Calculated properties

rock-salt TaC (Fm-3m)
functional: r2SCAN, Reuss's bound at 300 K
Reuss bulk modulus at 300 K by r2SCAN: 329.0 GPa
lab value: bulk modulus 344 GPa (room-temperature experiment of Brown et al. 1966)

Ni₂SbTe (P-6m2)
functional: r2SCAN, Reuss's bound at 300 K
Reuss bulk modulus at 300 K by r2SCAN: 105.7 GPa